Values from experiment

[lab-measured] Nb5Ni4P4 (I4/m, Z = 2): volume of the conventional unit cell = 347.5 Å³
[lab-measured] C7H5O5 (P-1, 34 atoms per cell, 100 K, diffraction): volume of the conventional unit cell = 308.7 Å³
[lab-measured] Sr (γ, bcc, Im-3m, 2 atoms per cell, high-temperature phase, stable above 813 K): volume of the conventional unit cell = 114.1 Å³
[lab-measured] BaTm2ZnO5 (Pnma, Z = 4, diffraction): volume of the conventional unit cell = 488.4 Å³
[lab-measured] La(SbO3)3 (Cmcm, 52 atoms per cell, single crystal, 293 K, single-crystal X-ray diffraction): volume of the conventional unit cell = 689.1 Å³
[lab-measured] CdAl2Te4 (defect chalcopyrite (uncertain), I-4, Z = 2, 298 K): volume of the conventional unit cell = 441.2 Å³
[lab-measured] BaAgSb (P63/mmc, 6 atoms per cell, diffraction): volume of the conventional unit cell = 185.9 Å³
[lab-measured] CuAgS (Pmc21, 12 atoms per cell, 120 K, diffraction): volume of the conventional unit cell = 211.6 Å³
[lab-measured] Ta (Im-3m, 2 atoms per cell): volume of the conventional unit cell = 36.07 Å³
[lab-measured] Nd3GaFeS7 (P63, 24 atoms per cell, 293 K, X-ray diffraction): volume of the conventional unit cell = 515.8 Å³
[lab-measured] MgF2 (tetragonal, P42/mnm, 6 atoms per cell, 298 K): volume of the conventional unit cell = 65.38 Å³
[lab-measured] TaTe4 (P4/mcc, 10 atoms per cell, powder X-ray diffraction): volume of the conventional unit cell = 288.6 Å³
[lab-measured] TaRh3 (Pm-3m, 4 atoms per cell): volume of the conventional unit cell = 57.51 Å³
[lab-measured] ErPt3 (ordered Cu3Au type, Pm-3m, Z = 1): volume of the conventional unit cell = 66.43 Å³
[lab-measured] Li2C6O7N3H3 (P21, Z = 2, 293 K, diffraction): volume of the conventional unit cell = 450.7 Å³
[lab-measured] GdFeSi (PbFCl type, P4/nmm, 6 atoms per cell): volume of the conventional unit cell = 108.8 Å³
[lab-measured] YRh2 (Fd-3m, 24 atoms per cell, diffraction): volume of the conventional unit cell = 415 Å³
[lab-measured] C7H11Cl3O (P-1, 44 atoms per cell, 180 K, diffraction): volume of the conventional unit cell = 506.4 Å³
[lab-measured] NiZr2 (tetragonal, I4/mcm, Z = 4, X-ray diffraction): volume of the conventional unit cell = 218.7 Å³
[lab-measured] LaZnAsO (P4/nmm, 8 atoms per cell, single crystal, single-crystal X-ray diffraction): volume of the conventional unit cell = 152.1 Å³
[lab-measured] H2SeO4 (P212121, Z = 4, diffraction): volume of the conventional unit cell = 323.1 Å³
[lab-measured] RbFeCl4 (Pnma, Z = 4, 293 K, diffraction): volume of the conventional unit cell = 745.9 Å³
[lab-measured] CaZnGe2O6 (C2/c, 40 atoms per cell, 298 K, diffraction): volume of the conventional unit cell = 480.6 Å³
[lab-measured] ZnCu2GeSe4 (I-42m, Z = 2, 295 K, X-ray powder diffraction): volume of the conventional unit cell = 347.9 Å³